According to DFT (PBEsol), cubic cadmium monosulfide in No. 216 (under 6 GPa pressure) (remark: without LO-TO splitting) has a top zone-centre optical mode of 270 1/cm. In the lab, CdS (F-43m) shows a highest zone-centre phonon of 246 cm⁻¹ (film, 4.1 nm, 100 K, in situ resonant Raman).
According to DFT (r2SCAN), B<sub>6</sub>As (boron subarsenide) in No. 166 has a net spin moment of 0.00 μB per atom.